DFT results

1. Cu2 O5 Se1 (space group C2/m, monoclinic): DFT-r2SCAN elastic constant C11 116 GPa, elastic constant C12 55.5 GPa, elastic constant C13 72.4 GPa, elastic constant C22 126 GPa, elastic constant C23 62.3 GPa, elastic constant C33 174 GPa
2. KTlIn2Cl4 (space group P2/m), on the lattice of RbTlIn2Cl4: DD-RSH-CAM computed Eg (direct) 3.658 eV
3. La2MgPt3Sn4 (space group P-4m2): DFT-r2SCAN Fermi-level density of states 0.36 per eV per atom
4. CuAu-I ordered InGaAs₂ (space group P4̄m2, tetragonal), complex of Ga-site Be and H in an interstitial position (Be(Ga)–Hᵢ), alloy in an ordered configuration: DFT-HSE06 pair binding energy (p-type limit, EF = Ev, > 0 is attractive) 0.64 eV, pair binding energy (EF = Ev + Eg/2, > 0 is attractive) 0.64 eV, pair binding energy (n-type limit, EF = Ec, > 0 is attractive) 0.64 eV, pair binding energy (neutral defects, > 0 is attractive) 1.26 eV
5. InAlAs2 (space group Pna21): DFT-HSE06 computed Eg 1.61 eV
6. Cl6 Cr1 Li1 Sn1 (space group P3̄1c, trigonal): r²SCAN+U average volume per atom 23.6 A^3/atom
7. Al1 Fe8 Sc3 (space group P3m1, trigonal): DFT-r2SCAN average volume per atom 14.2 A^3/atom
8. LaBN2 (space group P-1), (1-10) surface, ending in N over B2N, from the bulk band edges: DFT-HSE06 surface electron affinity χ 1.52 eV
9. La3 Sn2 Zn3 (space group Cmcm, orthorhombic): DFT-r2SCAN Re(ε) at 633 nm 2.8, ε″(633 nm) 16
10. Sc2 Se3 (space group Pnma, orthorhombic), (001) in-plane biaxial strain of +1.5%: DFT-PBEsol lowest zone-center optical phonon frequency (negative if imaginary) 63.17 cm-1
11. monoclinic ZrO2 (space group P21/c), Al on Zr's site next to a vacancy of O: PBE0 pair binding energy (Al(Zr)⁰ + V(O)⁺² ⇌ (Al(Zr)–V(O))⁺², > 0 is attractive) 0.98 eV, pair binding energy (Al(Zr)⁻¹ + V(O)⁺² ⇌ (Al(Zr)–V(O))⁺¹, > 0 is attractive) 1.20 eV, pair binding energy (Al(Zr)⁻¹ + V(O)⁺¹ ⇌ (Al(Zr)–V(O))⁰, > 0 is attractive) 0.63 eV, pair binding energy (Al(Zr)⁻¹ + V(O)⁰ ⇌ (Al(Zr)–V(O))⁻¹, > 0 is attractive) 0.10 eV
12. amorphous C₅₆H₄₄ (2.236 g/cc): r²SCAN+rVV10 (remark: a learned potential made the glass) Young's modulus 273 GPa, average coordination number 3.67, bond length averaged over all bonds 1.499 Å, energy of formation from the elements 0.212 eV per atom, hydrostatic pressure P 19 GPa
13. Se2 Te1 Zn3 (space group Imm2, orthorhombic), (001) in-plane biaxial strain of +3%: DFT-PBEsol (remark: without LO-TO splitting) highest Γ-point phonon frequency 209 cm-1
14. C4 Mo1 Ti3 (space group I4/mmm, tetragonal): DFT-r2SCAN reflectance at a wavelength of 450 nm 48 %, reflectance at a wavelength of 550 nm 42 %, reflectance at a wavelength of 633 nm 40 %, reflectance at a wavelength of 650 nm 40 %
15. Mg2 Sb2 Yb1 (space group P3̄m1, trigonal), p-type transport: HSE06 + SOC 900 K Seebeck coefficient when doped to 1e+18 carriers per cubic centimeter -303 uV/K, 900 K Seebeck coefficient when doped to 1e+19 carriers per cubic centimeter 292 uV/K, 900 K Seebeck coefficient when doped to 1e+20 carriers per cubic centimeter 234 uV/K, 900 K Seebeck coefficient when doped to 1e+21 carriers per cubic centimeter 116 uV/K
16. Na1 O7 V3 (space group C2, monoclinic): DFT-HSE06 computed Eg 2.19 eV
17. F11 Mn6 O1 (space group C2, monoclinic): r²SCAN+U electron DOS mass mde 2.1 m₀, effective density of states in the conduction band at 300 K 7.4e+19 cm^-3, energy difference from the first conduction band to the next with the same spin 4.02 eV, separation between Ec↑ and Ec↓ 2.88 eV, mh* 5.6 m₀, hole density-of-states effective mass 3.2 m₀
18. Co1 Hf2 Ta1 (space group P4/mmm, tetragonal): DFT-r2SCAN resistivity–mean free path product along the worst axis 24.4 ×10⁻¹⁶ Ω m², charge-current spin polarization Pj -15 %
19. film of InAs(100) on cubic CdS(100), lattice match 2: r²SCAN+rVV10 minimum film–substrate interatomic distance 2.57 Å
20. LiLaO2 (space group P21/c): DFT-r2SCAN ωLO,max 652 cm-1
21. cristobalite-type BPO4 (space group I-4), at 4 GPa: DFT (LDA) average volume per atom 9.6 A^3/atom [experiment: BPO4 (I-4) at ambient pressure: volume = 10.38 Å³/atom (diffraction)]
22. As2 Ca1 Ni2 (space group P4/nmm, tetragonal): DFT-r2SCAN imaginary part of the interband dielectric function at 0.5 eV 64, imaginary part of the interband dielectric function at 0.75 eV 48, imaginary part of the interband dielectric function at 1 eV 33, imaginary part of the interband dielectric function at 1.25 eV 23, imaginary part of the interband dielectric function at 1.5 eV 13, imaginary part of the interband dielectric function at 2 eV 8.4
23. Rb3Li2GaMo4O16 (space group I-42d): DFT-r2SCAN lattice vibrational free energy at 50 K 66 meV per atom, lattice vibrational free energy at 100 K 62 meV per atom, lattice vibrational free energy at 200 K 47 meV per atom, lattice vibrational free energy at 298 K 24 meV per atom, lattice vibrational free energy at 600 K -82 meV per atom, lattice vibrational free energy at 1000 K -277 meV per atom
24. Ba2Sr2AsSe2I (space group P2/m): DFT-HSE06 highest Γ-point phonon frequency of the simulation cell 147.2 cm-1, energy of mixing ΔE_mix (reference states: Ba₄AsSe₂I and Sr₄AsSe₂I, both in space group P2/m) 19.77 meV per atom